Computed values

1. orthorhombic LaAuZn in Pnma, orthorhombic: DFT (r2SCAN) (ρλ)_max (worst transport axis) 28.1 ×10⁻¹⁶ Ω m²
2. CeNdN2 in R-3m: hybrid DFT (HSE06) (remark: 4f levels left out) calculated electronic band gap 0.0 eV
3. MnInAlSe4 in I-4: r²SCAN+rVV10 compression modulus 37 GPa
4. monoclinic Cu$_3$Sn(PO$_4$)$_4$ in Pm, monoclinic: DFT (r2SCAN) NN P–O separation 1.51 Å, NN Cu–O separation 1.83 Å, NN Sn–O separation 1.99 Å
5. KTa$_x$Nb$_{1-x}$O$_3$ (x = 0.75)/AgNbO$_3$ heterojunction, strained to AgNbO$_3$ (001): a dielectric-dependent hybrid + spin-orbit coupling ΔE$_v$ (KTa$_{0.75}$Nb$_{0.25}$O$_3$ relative to AgNbO$_3$) -0.924 eV, calculated energy gap of KTa$_{0.75}$Nb$_{0.25}$O$_3$ 3.53 eV, calculated energy gap of AgNbO$_3$ 2.26 eV
6. Ba7Cu3H17 in P31c: hybrid DFT (HSE06) calculated electronic band gap 2.4 eV
7. C54 titanium disilicide, under biaxial strain of -1.6% in the (100) plane: DFT (r2SCAN) electronic DOS in a window of about ±0.2 eV centered on the Fermi energy 0.329 states/eV per atom, Drude ħω_p (rms average over x, y and z) 5.356 eV, (ρλ)_avg over directions 12.22 10⁻¹⁶ Ω m², strain energy per atom 8.977 meV/atom, ⟨σ$_∥$⟩ (tension positive) -6.720 GPa [experimental value: unstrained TiSi2 (Fddd): plasma energy 4.2 eV (optical)]
8. trigonal BiNiAtO$_6$ in P$\bar{3}$1c, trigonal: r²SCAN+U in-plane (ab) hole effective mass 0.81 m_0, c-axis hole mass m$_h$,c 0.83 m_0
9. CdGeO3 ilmenite in R-3, at 300 K: DFT (r2SCAN) a-axis phonon thermal conductivity κ$_{ph}$ 9.6 W/mK, phonon thermal conductivity along b 9.6 W/mK, c-axis phonon thermal conductivity k$_{ph}$ 7.4 W/mK
10. Ba3Si2As4 in C2/c: r²SCAN + spin-orbit coupling (remark: The undoped crystal's own electrons and holes change the coefficient by 10 μV/K or more up to 10¹⁹ per cm³ at 900 K, and the second set's often at heavier doping and lower temperature too. Those values hang on the gap, and on giving electrons and holes the same relaxation time. r2SCAN usually makes a gap too narrow. HSE06 gives these bands a gap of 1.32 eV) conductivity-to-relaxation-time ratio (undoped, most conductive direction, 600 K) 0.00073 ×10¹⁸ per Ω m s, conductivity-to-relaxation-time ratio (undoped, most conductive direction, 900 K) 0.034 ×10¹⁸ per Ω m s, undoped electrical conductivity over relaxation time along the second principal axis at 600 K 0.00067 ×10¹⁸ per Ω m s, undoped electrical conductivity over relaxation time along the second principal axis at 900 K 0.032 ×10¹⁸ per Ω m s, undoped electrical conductivity over relaxation time along the third principal axis at 600 K 0.00020 ×10¹⁸ per Ω m s, undoped electrical conductivity over relaxation time along the third principal axis at 900 K 0.012 ×10¹⁸ per Ω m s
11. monoclinic K$_2$SnI$_2$Br$_2$ in C2/m, monoclinic: r²SCAN+rVV10 energy offset between the first and second valence bands 1.16 eV
12. Ti₄RuPtSi₄ in C2/m: DFT (PBEsol) polycrystalline longitudinal elastic wave velocity v$_l$ 6.704 km/s, v$_t$ (polycrystal) 3.712 km/s, Θ$_D$ (elastic) 503.6 K
13. tetragonal Rb$_3$TlBr$_4$ in I4/mmm, tetragonal: r²SCAN+rVV10 VBM-referenced center of mass of the occupied Br 4p partial DOS -1.45 eV
14. ZrH$_2$(112) grown on YNi$_2$(100): r²SCAN+rVV10 separation work 2.83 J/m2, shortest interatomic distance across the interface 2.19 Å, Φ(ZrH$_2$) − Φ(YNi$_2$) 0.32 eV
15. trigonal MgCd$_2$S$_3$ in P$\bar{3}$m1, trigonal: DFT (r2SCAN) compression modulus 82 GPa
16. FeGa3 in P42/mnm: revPBE+D3 longitudinal sound speed 5.49 km/s, transverse sound velocity v$_t$ 3.23 km/s, Debye temp. 426 K [experimental value: Debye temperature 382 K (single crystal, calorimetric, T^3 term of heat capacity below 3 K)]